BaN2 (barium pernitride) (No. 139) / GAM / mean atomic volume: 19.5 Å³/atom; vs lab value: BaN2 (C2/c): volume = 18.39 Å³/atom (295 K, diffraction)
C5H4ClNO3S (P21/c) / r²SCAN+rVV10 / mean atomic volume: 10.6 Å³/atom; vs lab value: volume = 11.09 Å³/atom (293 K, diffraction)
InGa3P3Bi (No. 160) / HISS / mean atomic volume: 23.8 Å³/atom
RbSnP2S7 (No. 5) / r²SCAN+rVV10 / mean atomic volume: 25.5 Å³/atom
NbSi7C8 (No. 156) / r2SCAN / mean atomic volume: 10.8 Å³/atom
Cu2SiSe3 (No. 9) / r2SCAN / mean atomic volume: 20.7 Å³/atom
Rb2ThPuTe4 (No. 10) / r²SCAN+rVV10 / mean atomic volume: 38.7 Å³/atom
Cs2LiInF6 (P-3m1) / LDA / mean atomic volume: 16.7 Å³/atom
Sc4Zr2SiS5 (No. 12) / r2SCAN / mean atomic volume: 18.3 Å³/atom
Pt3TeS2Se3 (No. 8) / rVV10 / mean atomic volume: 21.8 Å³/atom
Zr2Pt7 (No. 12) / PBEsol / mean atomic volume: 16.5 Å³/atom
C16H8Br2F4N2 (No. 2) / r²SCAN+rVV10 / mean atomic volume: 11.8 Å³/atom; vs lab value: volume = 12.34 Å³/atom (100 K, diffraction)
C17H16Cl2N2 (No. 2) / r²SCAN+rVV10 / mean atomic volume: 10.1 Å³/atom
BAl3P3As (No. 6) / MACE-MPA-0 (machine-learned potential) / mean atomic volume: 19.3 Å³/atom
OsAl2 (I4/mmm) / r2SCAN / mean atomic volume: 13.8 Å³/atom
YAg2Cl5 (No. 15) / r²SCAN+rVV10 / mean atomic volume: 25.0 Å³/atom
KSn2 (No. 194) / r2SCAN / mean atomic volume: 31.1 Å³/atom
BaCa2Se2S (No. 44) / MACE-MPA-0 (machine-learned potential) / mean atomic volume: 29.4 Å³/atom
V2Ru (No. 164) / WC / mean atomic volume: 13.1 Å³/atom
La3SnTe2 (No. 15) / r2SCAN / mean atomic volume: 35.0 Å³/atom
Ta5Mo4Co (P4/mmm) / r2SCAN / mean atomic volume: 16.2 Å³/atom
BaAg2GaS4 (No. 121) / r2SCAN / mean atomic volume: 23.0 Å³/atom
YbBe11Se12 (No. 157) / HSE06 / mean atomic volume: 24.1 Å³/atom
GaAlBP3 (No. 156), (0001) biaxial strain, ε = -0.75% / rSCAN / mean atomic volume: 17.4 Å³/atom
Ba6Mg23 (No. 225) / r2SCAN / mean atomic volume: 30.4 Å³/atom
Li3B4O6N (No. 9) / r2SCAN / mean atomic volume: 6.8 Å³/atom
Sr2InTaO6 (Fm-3m) / r2SCAN / mean atomic volume: 13.7 Å³/atom; vs lab value: volume = 13.84 Å³/atom (diffraction)
LiCN (lithium cyanide) (No. 62) / r2SCAN / mean atomic volume: 17.6 Å³/atom; vs lab value: volume = 17.69 Å³/atom (diffraction)
MnAgZn (No. 129) / r2SCAN / mean atomic volume: 15.3 Å³/atom
YGaSe3 (No. 62) / r2SCAN / mean atomic volume: 23.1 Å³/atom
GeSbSe (No. 52) / r²SCAN+D4 / mean atomic volume: 30.0 Å³/atom
KCdPdCl6 (No. 5) / r²SCAN+rVV10 / mean atomic volume: 27.5 Å³/atom